DFT results

formula  space group  theory  result  lab value
ZnNpF6·3H2O  C2/c  r2SCAN+U  max. atomic-sphere spin moment m_s 2.62 μ_B  -
Fe2WO6  Pbcn  r2SCAN+U  max. atomic-sphere spin moment m_s 3.96 μ_B; average spin splitting within 1 eV below the valence band maximum 0.042 eV; avg. spin splitting (CBM to CBM + 1 eV) 0.030 eV; energy of the most stable non-altermagnetic spin configuration with respect to the most stable altermagnetic one 0.1 meV per magnetic atom  -
MnInO3  P-1  r2SCAN+U  max. atomic-sphere spin moment m_s 3.33 μ_B  MnInO3 (P63cm): ordered moment = 3.25 μB (for Mn, at 1.5 K, by neutron diffraction, on a powder)
Mg(VO)2(PO4)2  C2/m  r2SCAN+U  max. atomic-sphere spin moment m_s 0.71 μ_B  -
Ca2MnNi3Ge4  P-4m2  DFT-r2SCAN  max. atomic-sphere spin moment m_s 3.51 μ_B  -
Zn3MnF8  Cm  r2SCAN+U  max. atomic-sphere spin moment m_s 4.10 μ_B  -
YCoGa  P-62m  DFT-r2SCAN  max. atomic-sphere spin moment m_s 1.30 μ_B; energy of the most stable non-altermagnetic spin configuration with respect to the most stable altermagnetic one -3.9 meV per magnetic atom  -
MnInF5  Immm  r2SCAN+U  max. atomic-sphere spin moment m_s 4.10 μ_B  -
BaCr10O15  Cmce  r2SCAN+U  max. atomic-sphere spin moment m_s 2.77 μ_B; energy of the most stable non-altermagnetic spin configuration with respect to the most stable altermagnetic one -2.8 meV per magnetic atom  -
CmP5  P2_1/m  DFT-r2SCAN  max. atomic-sphere spin moment m_s 6.81 μ_B  -
Ti6MnIr5  Cmmm  DFT-r2SCAN  max. atomic-sphere spin moment m_s 0.95 μ_B  -
Cm5Nb2O12  C2/m  DFT-r2SCAN  max. atomic-sphere spin moment m_s 6.41 μ_B  -
MnGeF6  P2_1/c  r2SCAN+U  max. atomic-sphere spin moment m_s 4.29 μ_B; average spin splitting within 1 eV below the valence band maximum 0.001 eV; avg. spin splitting (CBM to CBM + 1 eV) 0.002 eV; energy of the most stable non-altermagnetic spin configuration with respect to the most stable altermagnetic one 0.0 meV per magnetic atom  -
Ag2MnP2S6  C2/c  r2SCAN+rVV10  max. atomic-sphere spin moment m_s 4.33 μ_B  -
VMnB3  Cmcm  DFT-r2SCAN  max. atomic-sphere spin moment m_s 2.21 μ_B  -
Sc14MgHf  P4/mmm  DFT-r2SCAN  max. atomic-sphere spin moment m_s 0.68 μ_B  -
Cr3Ni6Rh2  P-1  DFT-r2SCAN  max. atomic-sphere spin moment m_s 2.56 μ_B  -
KCu2TcCl8  P-1  r2SCAN+U+rVV10  max. atomic-sphere spin moment m_s 1.98 μ_B  -
Ta2Nb3Fe  Cmmm  DFT-r2SCAN  max. atomic-sphere spin moment m_s 2.01 μ_B  -
Li6Mn2O7  P-1  r2SCAN+U  max. atomic-sphere spin moment m_s 2.54 μ_B  -
Ac2CuGaO6  P4/mmm  DFT-r2SCAN  max. atomic-sphere spin moment m_s 0.75 μ_B  -